Thulium has a first ionization energy of 597 kJ/mol.

The first ionization energy of ytterbium is 603 kJ/mol.

The first ionization energy of lutetium is 524 kJ/mol.

In the gas phase, hafnium has a first ionization energy of 659 kJ/mol as a free atom.

The measured first ionization energy of tantalum is 728 kJ/mol.

Tables give the first ionization energy of tungsten as 759 kJ/mol.

The first ionization energy of the rhenium atom is 756 kJ/mol.

For osmium, the first ionization energy is 814 kJ/mol.

The measured first ionization energy of iridium is 865 kJ/mol.

Tables give the first ionization energy of platinum as 864 kJ/mol.